EuCuSb (P63/mmc): calculated and measured properties

Lattice constant a. Calculations give 4.423 Å with PBEsol. Experiment gives 4.507 Å (X-ray diffraction).

Lattice constant c. Calculations give 8.211 Å with PBEsol. In the lab it is 8.546 Å (hexagonal ABC-type layered, single crystal, 300 K, single-crystal X-ray diffraction), 8.542 Å and 8.532 Å (X-ray diffraction).

Net moment. Calculations give 2.337 μB/atom with r²SCAN+rVV10 and 2.337 μB/atom with r2SCAN. Experiment gives 2.167 μB (saturation moment per atom, hexagonal ABC-type layered, single crystal, 2 K, magnetisation) and 2.067 μB (saturation moment per atom, hexagonal ABC-type layered, single crystal, 2 K, magnetisation).